DFT results

orthorhombic CoGaS (Pmn2$_{1}$) was studied in PET-OMat-S (machine-learned potential), where its G$_{VRH}$ equals 58.39 GPa, its aggregate Young's modulus Y (VRH) equals 147.3 GPa, its ν (Hill average) equals 0.261, its polycrystalline P-wave velocity equals 5.448 km/s, its isotropic aggregate V$_{S}$ equals 3.097 km/s and its θ$_{D}$ from the mean sound velocity equals 419.2 K. Within MACE-MPA-0 (machine-learned potential), hexagonal CCo$_{3}$CuLa (P6/mmm) is found to have a G$_{VRH}$ of 55.49 GPa, an aggregate Young's modulus Y (VRH) of 146.9 GPa, a second-order elastic constant C$_{11}$ of 232.7 GPa, a second-order elastic constant C$_{12}$ of 121.9 GPa, a second-order elastic constant C$_{13}$ of 78.25 GPa and a second-order elastic constant C$_{33}$ of 233.9 GPa. Within PET-OMat-S (machine-learned potential), SrLiBi (I41md) is found to have a G$_{VRH}$ of 15.83 GPa, an aggregate Young's modulus Y (VRH) of 39.89 GPa, a second-order elastic constant C$_{11}$ of 57.41 GPa, a second-order elastic constant C$_{12}$ of 12.01 GPa, a second-order elastic constant C$_{13}$ of 12.66 GPa and a second-order elastic constant C$_{33}$ of 59.61 GPa. Within MACE-MPA-0 (machine-learned potential), MgAs4O8 (P-1) is found to have a G$_{VRH}$ of 18.88 GPa, an aggregate Young's modulus Y (VRH) of 47.48 GPa, a ν (Hill average) of 0.258, a polycrystalline P-wave velocity of 3.899 km/s, an isotropic aggregate V$_{S}$ of 2.227 km/s and a θ$_{D}$ from the mean sound velocity of 297.6 K. Within MACE-MPA-0 (machine-learned potential), monoclinic CeCoIrSi$_{2}$ (C2) is found to have a G$_{VRH}$ of 78.16 GPa, an aggregate Young's modulus Y (VRH) of 198.4 GPa, a maximum zone-centre phonon frequency ω$_{max}$ of the modelled cell of 390.5 cm^-1, an energy per atom referenced to the I-4m2 atomic arrangement of -10.70 meV per atom, a ν (Hill average) of 0.269 and a polycrystalline P-wave velocity of 5.195 km/s. orthorhombic AlAu$_{2}$Ca (Pnma) was studied in PET-OMat-S (machine-learned potential), where its G$_{VRH}$ equals 25.79 GPa, its aggregate Young's modulus Y (VRH) equals 68.88 GPa, its ν (Hill average) equals 0.335, its polycrystalline P-wave velocity equals 3.365 km/s, its isotropic aggregate V$_{S}$ equals 1.675 km/s and its θ$_{D}$ from the mean sound velocity equals 203.4 K. tetragonal CdNi$_{6}$Ti (P4/mmm) was studied in PET-OMat-S (machine-learned potential), where its G$_{VRH}$ equals 65.69 GPa, its aggregate Young's modulus Y (VRH) equals 174.0 GPa, its second-order elastic constant C$_{11}$ equals 214.7 GPa, its second-order elastic constant C$_{12}$ equals 143.6 GPa, its second-order elastic constant C$_{13}$ equals 139.4 GPa and its second-order elastic constant C$_{33}$ equals 210.9 GPa. Within PET-MAD-S 1.6 (machine-learned potential), tetragonal sodium azide (NaN$_{3}$) (I4/mcm) is found to have a G$_{VRH}$ of 16.48 GPa, an aggregate Young's modulus Y (VRH) of 42.15 GPa, a second-order elastic constant C$_{11}$ of 62.28 GPa, a second-order elastic constant C$_{12}$ of 48.16 GPa, a second-order elastic constant C$_{13}$ of 5.19 GPa and a second-order elastic constant C$_{33}$ of 56.04 GPa. tetragonal O$_{4}$Sr$_{2}$Ta (I4/mmm) was studied in MACE-MPA-0 (machine-learned potential), where its G$_{VRH}$ equals 53.81 GPa, its aggregate Young's modulus Y (VRH) equals 141.5 GPa, its second-order elastic constant C$_{11}$ equals 242.1 GPa, its second-order elastic constant C$_{12}$ equals 65.54 GPa, its second-order elastic constant C$_{13}$ equals 80.94 GPa and its second-order elastic constant C$_{33}$ equals 208.9 GPa. Within PET-OMat-S (machine-learned potential), cubic CuInPtSc (F-43m) is found to have a G$_{VRH}$ of 26.57 GPa, an aggregate Young's modulus Y (VRH) of 74.16 GPa, a second-order elastic constant C$_{11}$ of 127.6 GPa, a second-order elastic constant C$_{12}$ of 114.0 GPa, a second-order elastic constant C$_{44}$ of 59.87 GPa and a ν (Hill average) of 0.396. Within SG4, Li6TaNb4VCo6Al6 (P1) is found to have a G$_{VRH}$ of 86.13 GPa, an aggregate Young's modulus Y (VRH) of 213.6 GPa, a maximum zone-centre phonon frequency ω$_{max}$ of the modelled cell of 538.4 cm^-1, a ν (Hill average) of 0.240, a polycrystalline P-wave velocity of 6.393 km/s and an isotropic aggregate V$_{S}$ of 3.741 km/s. 6H-SiC (P63mc) was studied in MACE-MPA-0 (machine-learned potential), where its G$_{VRH}$ equals 161.5 GPa, its aggregate Young's modulus Y (VRH) equals 388.6 GPa, its second-order elastic constant C$_{11}$ equals 450.3 GPa, its second-order elastic constant C$_{12}$ equals 136.5 GPa, its second-order elastic constant C$_{13}$ equals 62.00 GPa and its second-order elastic constant C$_{33}$ equals 540.5 GPa. In experiments on SiC (P63mc), the shear modulus is 194 GPa (6H, ceramic, representative of fully dense polycrystal), the Young's modulus is 450 GPa (α (6H)), the C11 is 501 GPa (6H), the C12 is 92 GPa (6H, single crystal, 298 K, mixed polytype specimen, predominantly 6H), the C13 is 52 GPa (6-layer polytype, single crystal, 300 K) and the C33 is 560 GPa (6H).